Computed values

| compound | symmetry | system | method | remark | result | experiment |
|---|---|---|---|---|---|---|
| trigonal GaCr3S6 | P3m1, No. 156 | - | r2SCAN | - | volume dependence of the magnetic moment, ∂ln m/∂ln V 0.41; bulk modulus under hydrostatic loading 76.0 GPa | - |
| rhombohedral MoRu3Si4 | R3, No. 146 | - | r2SCAN | without LO-TO splitting | highest-frequency Γ mode without LO–TO splitting 432 cm-1 | - |
| Ba3ZrTiRuO9 | Amm2 | - | HSE06 | doubtful: it includes the strain energy of another functional's geometry | E_f -2.8 eV atom⁻¹ | - |
| orthorhombic NiPd3 | Pmm2, No. 25 | - | r2SCAN | - | unscreened Drude plasma energy 5.27 eV; minimum unscreened ħω_p over polarizations 4.36 eV; lowest bulk plasmon energy 7.76 eV; quasi-static Q_LSPR (−ε_1/ε_2) at 633 nm 0.58; solar-weighted absorptance of an optically thick sample 30 %; fraction of daylight transmitted by a 10-nm-thick film 22 % | - |
| In0.5Al0.5As/In0.5Ga0.5As heterojunction, (001) orientation, at the in-plane lattice constant of InP | - | - | HSE06 with spin–orbit coupling | - | E_c(In0.5Ga0.5As) - E_c(In0.5Al0.5As) -0.501 eV; E_v(In0.5Al0.5As) - E_v(In0.5Ga0.5As) -0.276 eV; computed energy gap of In0.5Al0.5As 1.429 eV; computed energy gap of In0.5Ga0.5As 0.652 eV | - |
| tetragonal Ca3W2N6 | I4/mmm, No. 139 | - | r2SCAN | - | computed bandgap 0.0 eV | - |
| X2-yttrium orthosilicate | C2/c, No. 15 | - | HSEsol | - | E_f -3.6 eV atom⁻¹ | formation enthalpy = -2868 kJ/mol, or -3.716 eV/atom (high-temperature drop solution calorimetry) |
| tetragonal AuCu2Li | I-4m2, No. 119 | - | LDA | - | DOS within ~0.2 eV of E_F 0.264 states/eV per atom; average v_F 9.714 10⁵ m/s | - |
| tetragonal AlTiPt6 | P4/mmm, No. 123 | - | r2SCAN | - | theoretical density 17.34 g/cm^3; mean NN distance 2.756 Å; a-axis lattice constant 3.910 Å; lattice parameter c 7.801 Å; avg. NN distance at the Al site (12 neighbors) 2.769 Å | - |
| beta-gallium selenide | P6_3/mmc, No. 194 | +1% uniaxial strain along [0001] | LDA | - | median of the optical transition energies 4.457 eV | - |
| hexagonal LaNiSb | P6_3/mmc, No. 194 | - | r2SCAN | - | wavelength at the reflectance minimum 470 nm; R at the reflectance dip 33 % | - |
| Ni2IrO4 | Immm | - | r2SCAN+U | - | theoretical density 8.26 g/cm^3; energy above the convex hull of competing phases 154 meV atom⁻¹ | - |
| monoclinic La4Ni6Al23 | C2/m, No. 12 | - | r2SCAN | - | volume 17 Å³/atom | - |
| cubic HfZrZn4 | F-43m, No. 216 | substitutional Ga impurity at the Zn site (Ga_Zn), 1 in 16 | r2SCAN+SOC | - | energy of substitution -0.6 eV | - |
| monoclinic Ce2W3O12 | C2/c, No. 15 | - | r2SCAN+U | - | computed lowest direct bandgap 1.57 eV; bandgap calculated with spin–orbit coupling (SOC) 1.50 eV | - |
| cubic Mg6ZnSi | Pm-3, No. 200 | - | HSE06 | - | lowest zone-centre optic mode frequency (negative when imaginary) 82.03 cm-1 | - |
| rhombohedral Ga3O3(AsO4) | R3m, No. 160 | - | r2SCAN | signs depend on the cell's orientation | electronic contribution to the electro-optic coefficient r22 0.06 pm/V; electronic contribution to the electro-optic coefficient r13 0.13 pm/V; electronic contribution to the electro-optic coefficient r51 0.14 pm/V; electronic contribution to the electro-optic coefficient r33 -0.23 pm/V | - |
| rhombohedral ZnInGaO4 (indium gallium zinc oxide) | R3m, No. 160 | substitutional Gd impurity at the Ga site (Gd_Ga) | DD-RSH-CAM | 4f levels left out | E(+1/0) - E_VBM 0.96 eV; donor ionization energy (+1/0) 3.51 eV | - |
| monoclinic SrAgRu2O8 | C2/m, No. 12 | - | r2SCAN | - | T_Curie 92 K; mean-field transition temperature T_MF 119 K; Curie–Weiss temperature 119 K; width of the magnon spectrum 60 meV | - |
| HfSeS | C2/m | - | r2SCAN+rVV10 | - | in-plane electron effective mass 0.37 m_0; m*_DOS (electrons) 1.1 m_0; N_c at 300 K 2.8e+19 cm^-3; ΔE to next CB 0.29 eV; valence-band hole effective mass 0.34 m_0; in-plane hole effective mass 0.23 m_0 | - |
| tetragonal Rb2K2OBr2 | I4/mmm, No. 139 | - | r2SCAN | - | electron effective mass 0.40 m_0 | - |
| monoclinic Ba2AlTe4 | P2_1/m, No. 11 | - | r2SCAN+rVV10 | - | elastic constant C11 42.3 GPa; elastic constant C12 14.0 GPa; elastic constant C13 22.6 GPa; elastic constant C22 78.5 GPa; elastic constant C23 15.8 GPa; elastic constant C33 48.2 GPa | - |
| orthorhombic NaLi3ZrSe2S2 | Cmm2, No. 35 | - | r2SCAN | - | volume 26 Å³/atom | - |
| monoclinic SrPdAu | C2/m, No. 12 | - | r2SCAN | - | real part of the relative permittivity at 633 nm 2.2; imaginary part of the dielectric function at 633 nm 14 | - |
| orthorhombic CaYCuSe3 | Cmcm, No. 63 | - | PBEsol | - | lowest zone-centre optic mode frequency (negative when imaginary) 48.61 cm-1 | - |
| tetragonal PtInSn | P4/nmm, No. 129 | - | r2SCAN | - | bulk elastic modulus 107 GPa | - |
| monoclinic Rb2Na2P2Se6 | C2/m, No. 12 | - | r2SCAN+rVV10 | - | electron effective mass 0.82 m_0 | - |
| rhombohedral Cd5Te4S | R3m, No. 160 | - | r2SCAN and r2SCAN+rVV10 | signs depend on the cell's orientation | electronic contribution to the electro-optic coefficient r33 6.34 pm/V; electronic contribution to the electro-optic coefficient r22 -2.92 pm/V; electronic contribution to the electro-optic coefficient r13 -1.01 pm/V; electronic contribution to the electro-optic coefficient r51 -1.00 pm/V | - |
| orthorhombic Ca3Ir2Zn3 | Cmcm, No. 63 | - | r2SCAN | - | Fermi-level DOS including spin-orbit effects 0.34 per eV per atom; cohesive energy including spin-orbit coupling 3.34 eV atom⁻¹ | - |
| BaAg2HfSe3S | P1 | - | PBEsol | doubtful: the cells may differ in a second way, such as a distortion that only some of them made, so their differences needn't come from the stated change | mean electronic dielectric constant ε_∞ 7.699 | - |
| monoclinic Hf2RhIrAs2 | Pm, No. 6 | - | r2SCAN | - | average volume of hafnium atoms by Bader partitioning 13.9 Å³; average volume of rhodium atoms by Bader partitioning 19.9 Å³; average volume of iridium atoms by Bader partitioning 22.5 Å³; average volume of arsenic atoms by Bader partitioning 20.8 Å³ | - |
| orthorhombic Ti3ZnO | Cmcm, No. 63 | (010) slab, terminated by half a layer of O over Ti | r2SCAN | - | direction-averaged surface stress (tensile positive) 1.1 N/m | - |